DFT results

Ca2BN2Cl (space group Pnma)
functional: HSE06
calculated energy gap: 4.56 eV
lab value: band gap = 3.99 eV (powder, diffuse reflectance)

V4Ir5Zn (space group P4/mmm)
functional: r²SCAN
B_0: 259 GPa